Calculated properties

[TPSS] Au8FeMnSc2 (I4/mmm): density of states within about 0.4 eV of the Fermi level = 0.531 states/eV per atom, spin polarisation near the Fermi level = -30.44 %, largest spin moment on one atom = 4.025 μB
[DFT (r2SCAN)] α′-digallium trisulfide (Cc): theoretical band gap = 2.33 eV [expt.: band gap 3.05 eV (monoclinic, single crystal, 300 K, thermoreflectance)]
[DFT (r2SCAN)] Na5Cm4Si4O17 (I-4): energy above hull = 15 meV/atom, cohesive energy = 5.87 eV/atom, density = 6.48 g/cm³, net moment = 27 μB per formula unit, formation energy with spin-orbit coupling = -2.958 eV/atom
[HSEsol] Zn3WN4 (I-42m): theoretical smallest direct gap = 3.408 eV
[r2SCAN+U] CrTi3Sb2P6O24 (P1): elastic constant (C44) = 57.1 GPa, elastic constant (C55) = 58.0 GPa, elastic constant (C66) = 50.6 GPa, elastic constant (C14) = -12.7 GPa, elastic constant (C15) = -0.8 GPa, elastic constant (C16) = -1.2 GPa
[DFT (r2SCAN)] Al4ZrHf (F-43m): plasma energy = 1.6 eV, root mean square Fermi speed = 0.32 ×10⁶ m/s, states of both spins at Fermi level = 0.17 per eV per atom, electron phonon coupling lambda = 0.07, transport electron phonon coupling = 0.08, phonon energy below which half of the transport coupling lies = 20 meV
[DFT (r2SCAN)] BaIn7 (P4/mmm): mean Bader basin volume (Ba) = 30.9 Å³, mean Bader basin volume (In) = 29.6 Å³
[r2SCAN+U] GaIn2MnO6 (P1): volume = 11.2 Å³ per atom